Calculated properties

Task: estimate the DFT-r2SCAN result for orthorhombic Ca6Ga5 (#71).
Answer: formation energy relative to the convex hull 78 meV atom⁻¹, energy of cohesion 2.86 eV/atom, DOS(EF) 0.60 per eV per atom, unenhanced Sommerfeld coefficient γ 15.5 mJ/(mol K²) and volumetric mass density 3.37 g/cc

Q: What does DFT-r2SCAN give for monoclinic Nb2PdPt6 (#12)?
A: The formation energy relative to the convex hull is 68 meV atom⁻¹, the energy of cohesion is 6.25 eV/atom, the DOS(EF) is 0.51 per eV per atom, the unenhanced Sommerfeld coefficient γ is 10.89 mJ/(mol K²), the volumetric mass density is 17.28 g/cc and the formation enthalpy with spin-orbit coupling is -0.564 eV/atom.

Task: estimate the DFT-r2SCAN result for Mn3Fe (Pm-3m).
Answer: coefficient of linear expansion at 300 K averaged over the three principal axes 9.064 10⁻⁶/K, mean Gruneisen parameter ⟨γ⟩ (300 K) 2.189, isobaric heat capacity at 300 K 97.76 J/(mol K) and 298.15 K entropy 113.72 J/(mol K)

Q: What does DFT-r2SCAN give for tetragonal CrPt6Ga (#123)?
A: The formation energy relative to the convex hull is 20 meV atom⁻¹, the energy of cohesion is 5.44 eV/atom, the DOS(EF) is 1.16 per eV per atom, the unenhanced Sommerfeld coefficient γ is 21.92 mJ/(mol K²), the volumetric mass density is 18.02 g/cc and the formation enthalpy with spin-orbit coupling is -0.366 eV/atom.

Q: What does PBEsol+DMFT give for rock-salt NbC ([110], [001] shear strain component = +3.6%)?
A: The Sommerfeld coefficient is 1.836 mJ/(mol K²).
As measured, unstrained NbC (Fm-3m) has a Sommerfeld coefficient of 2.6 mJ/(mol K²) (low-temperature specific heat).

Task: estimate the r2SCAN+rVV10, harmonic result for hexagonal Sc4AsTe3 (#194).
Answer: band-edge frequency ratio f_upper/f_lower of the first phononic bandgap calculated with r2SCAN (1 if no gap exists) 1.12, ZPVE (r²SCAN) 29.6 meV atom⁻¹ and phonon entropy at 298 K calculated with r2SCAN 274.4 J/(mol K)

Q: What does DFT-r2SCAN give for tetragonal BaLa4 (#139)?
A: The formation energy relative to the convex hull is 43 meV atom⁻¹, the energy of cohesion is 3.51 eV/atom, the DOS(EF) is 1.07 per eV per atom, the unenhanced Sommerfeld coefficient γ is 12.55 mJ/(mol K²) and the volumetric mass density is 5.37 g/cc.

Q: What does DFT-r2SCAN give for orthorhombic Ce2NiB10 (#55)?
A: The formation energy relative to the convex hull is 0.0 meV atom⁻¹, the energy of cohesion is 6.35 eV/atom, the DOS(EF) is 0.46 per eV per atom, the unenhanced Sommerfeld coefficient γ is 14.0 mJ/(mol K²) and the volumetric mass density is 5.70 g/cc.

Task: estimate the DFT-r2SCAN result for monoclinic HfTiN (#12).
Answer: formation energy relative to the convex hull 36 meV atom⁻¹, energy of cohesion 6.65 eV/atom, DOS(EF) 0.77 per eV per atom, unenhanced Sommerfeld coefficient γ 5.43 mJ/(mol K²), volumetric mass density 9.53 g/cc and formation enthalpy with spin-orbit coupling -1.377 eV/atom

Task: estimate the r2SCAN+rVV10 result for monoclinic Cs5NpSe6 (#12).
Answer: formation energy relative to the convex hull 117 meV atom⁻¹, energy of cohesion 3.35 eV/atom, DOS(EF) 0.79 per eV per atom, unenhanced Sommerfeld coefficient γ 22.2 mJ/(mol K²), volumetric mass density 4.73 g/cc and formation enthalpy with spin-orbit coupling -1.287 eV/atom

Task: estimate the DFT-PBEsol result for rhombohedral MgCN2 (#166).
Answer: 298.15 K entropy 56.84 J/(mol K)

Task: estimate the DFT-r2SCAN result for tetragonal Nb5Ge3 (#140).
Answer: CV at 50 K 40.8 J/(mol K), CV at 100 K 115.2 J/(mol K), CV at 200 K 171.2 J/(mol K), CV at 298 K 185.6 J/(mol K), CV at 600 K 196.0 J/(mol K) and CV at 1000 K 198.4 J/(mol K)

Q: What does DFT-r2SCAN give for Ag3SiF8 (C222)?
A: The formation energy relative to the convex hull is 63 meV atom⁻¹, the energy of cohesion is 3.81 eV/atom, the DOS(EF) is 0.40 per eV per atom, the unenhanced Sommerfeld coefficient γ is 11.4 mJ/(mol K²) and the volumetric mass density is 4.27 g/cc.

Q: What does DFT-r2SCAN give for rhombohedral Yb3Pd4 (#148)?
A: The formation energy relative to the convex hull is 9 meV atom⁻¹, the energy of cohesion is 4.03 eV/atom, the DOS(EF) is 2.14 per eV per atom, the unenhanced Sommerfeld coefficient γ is 35.35 mJ/(mol K²), the volumetric mass density is 11.17 g/cc and the formation enthalpy with spin-orbit coupling is -0.852 eV/atom.

Q: What does first-order quasi-harmonic phonons in HSE06 (with r2SCAN's k-mesh correction) give for rhombohedral Al4C3?
A: The HSE06 bulk modulus (Reuss average) at 300 K is 167.3 GPa, the HSE06 average coefficient of linear thermal expansion between 300 and 1000 K is 7.5 10⁻⁶/K, the αL (directional avg., 300 K, HSE06) is 5.6 10⁻⁶/K, the Grüneisen γ (300 K, HSE06) is 1.20, the constant-pressure heat capacity Cp at 300 K (HSE06) is 115.5 J/(mol K) and the HSE06 thermal pressure coefficient at 300 K is 2.83 MPa/K.
As measured, it has a bulk modulus of 233 GPa and a heat capacity of 116.1 J/(mol K) (298.15 K).

Task: estimate the DFT-r2SCAN result for tetragonal FeIrAl2 (#139).
Answer: formation energy relative to the convex hull 59 meV atom⁻¹, energy of cohesion 5.37 eV/atom, DOS(EF) 0.25 per eV per atom, unenhanced Sommerfeld coefficient γ 2.40 mJ/(mol K²), volumetric mass density 9.80 g/cc and formation enthalpy with spin-orbit coupling -0.610 eV/atom

Task: estimate the r2SCAN+rVV10 result for monoclinic IrIn4S2 (#12).
Answer: formation energy relative to the convex hull 67 meV atom⁻¹, energy of cohesion 3.92 eV/atom, DOS(EF) 0.15 per eV per atom, unenhanced Sommerfeld coefficient γ 2.45 mJ/(mol K²), volumetric mass density 7.16 g/cc and formation enthalpy with spin-orbit coupling -0.440 eV/atom

Task: estimate the PBEsol+DMFT result for 1T-NbTe2.
Answer: Sommerfeld coefficient 5.823 mJ/(mol K²)
When NbTe2 (C2/m) is measured, the Sommerfeld coefficient is 3 mJ/(mol K²).

Q: What does PBEsol+DMFT give for a (101)-oriented tetragonal Co3Si surface (#140) (4.0 Å thick film)?
A: The Sommerfeld coefficient is 72.96 mJ/(mol K²).

Q: What does DFT-r2SCAN give for monoclinic YIr3P2 (#12)?
A: The formation energy relative to the convex hull is 20 meV atom⁻¹, the energy of cohesion is 6.35 eV/atom, the DOS(EF) is 0.20 per eV per atom, the unenhanced Sommerfeld coefficient γ is 2.76 mJ/(mol K²), the volumetric mass density is 12.84 g/cc and the formation enthalpy with spin-orbit coupling is -0.942 eV/atom.

Task: estimate the DFT-PBEsol result for Sc6In2CN (Fm-3m).
Answer: coefficient of linear expansion at 300 K averaged over the three principal axes 8.118 10⁻⁶/K, mean Gruneisen parameter ⟨γ⟩ (300 K) 1.306, isobaric heat capacity at 300 K 221.4 J/(mol K) and 298.15 K entropy 256.8 J/(mol K)

Task: estimate the DFT-PBEsol result for tetragonal Sr2Br3Cl (#115).
Answer: average high-frequency dielectric constant 3.329, coefficient of linear expansion at 300 K averaged over the three principal axes 25.47 10⁻⁶/K, mean Gruneisen parameter ⟨γ⟩ (300 K) 1.956, isobaric heat capacity at 300 K 153.00 J/(mol K), 298.15 K entropy 270.06 J/(mol K) and isotropically averaged refractive index n(λ → ∞) 1.825

Task: estimate the PBEsol+DMFT result for monoclinic HfTiAu2 (#12) (+1.2% axial strain in the [100] direction).
Answer: Sommerfeld coefficient 26.668 mJ/(mol K²)

Task: estimate the r2SCAN+DMFT at 600 K with a fixed double counting, paramagnetic result for tetragonal Cr2B (double counting: fixed, bands: r2scan, kelvin: 600).
Answer: DMFT gap in the paramagnetic phase 0.0 eV, DFT+DMFT mass enhancement factor 1.23, γ_DMFT per f.u. 6.3 mJ/(mol K²), largest persistent on-site moment along one axis in the paramagnetic DMFT solution 0.15 Bohr magnetons and largest DMFT instantaneous local moment m_inst along the spin quantisation axis 1.88 Bohr magnetons
Measurements on Cr2B (Fddd) find a Sommerfeld coefficient of 11.1 mJ/(mol K²) (from 2 to 10 K, from the heat capacity, on a polycrystal). Measurements on Cr2B (tetragonal, I4/mcm) find a band gap of 0 eV (metallic, no gap).

Q: What does PBEsol+DMFT give for cubic Cr (#229)?
A: The Sommerfeld coefficient is 1.904 mJ/(mol K²).
Experiment gives Cr (Im-3m) a Sommerfeld coefficient of 1.47 mJ/(mol K²) (low-temperature calorimetry).

Task: estimate the PBEsol+DMFT result for a (110)-oriented tetragonal MgNi2Al surface (#123) (4.1 Å thick film).
Answer: Sommerfeld coefficient 8.032 mJ/(mol K²)

Task: estimate the PBEsol+DMFT result for the (100) surface of ZrCoSi (P4/nmm) (5.6 Å film).
Answer: Sommerfeld coefficient 5.703 mJ/(mol K²)

Q: What does DFT-r2SCAN give for tetragonal Mg2Ir5ZnSi2 (#127)?
A: The formation energy relative to the convex hull is 39 meV atom⁻¹, the energy of cohesion is 5.53 eV/atom, the DOS(EF) is 0.27 per eV per atom, the unenhanced Sommerfeld coefficient γ is 6.3 mJ/(mol K²), the volumetric mass density is 12.81 g/cc and the formation enthalpy with spin-orbit coupling is -0.519 eV/atom.

Task: estimate the DFT-r2SCAN result for SrAg2SiS4 (I222).
Answer: CV at 50 K 72.0 J/(mol K), CV at 100 K 120.0 J/(mol K), CV at 200 K 163.2 J/(mol K), CV at 298 K 180.0 J/(mol K), CV at 600 K 193.6 J/(mol K) and CV at 1000 K 197.6 J/(mol K)

Task: estimate the r2SCAN+U result for Tb2NiMnO6 (P21/c).
Answer: entropy of lattice vibrations at 50 K 12 J/(mol K), entropy of lattice vibrations at 100 K 45 J/(mol K), entropy of lattice vibrations at 200 K 122 J/(mol K), entropy of lattice vibrations at 298 K 191 J/(mol K), entropy of lattice vibrations at 600 K 342 J/(mol K) and entropy of lattice vibrations at 1000 K 464 J/(mol K)

Q: What does DFT-r2SCAN give for cubic HfRhPtIn (#216)?
A: The formation energy relative to the convex hull is 72 meV atom⁻¹, the energy of cohesion is 5.82 eV/atom, the DOS(EF) is 0.51 per eV per atom, the unenhanced Sommerfeld coefficient γ is 4.80 mJ/(mol K²), the volumetric mass density is 14.23 g/cc and the formation enthalpy with spin-orbit coupling is -0.843 eV/atom.

Q: What does a learned potential, harmonic, at constant volume, without any electrons' part, on a structure that the potential relaxed and DFT didn't give for rhombohedral Li2ZrWO6 (#146)?
A: The constant-volume heat capacity CV at 298 K (MLIP, harmonic approximation) is 187 J/(mol K).